Calculated properties

Ba (Im-3m) / HSEsol / Debye temperature: 106 K [expt.: Debye temperature 110.5 K (calorimetric, T^3 term of the low-temperature heat capacity)]
O3-VLiO₂ / r2SCANh / Debye temperature: 716 K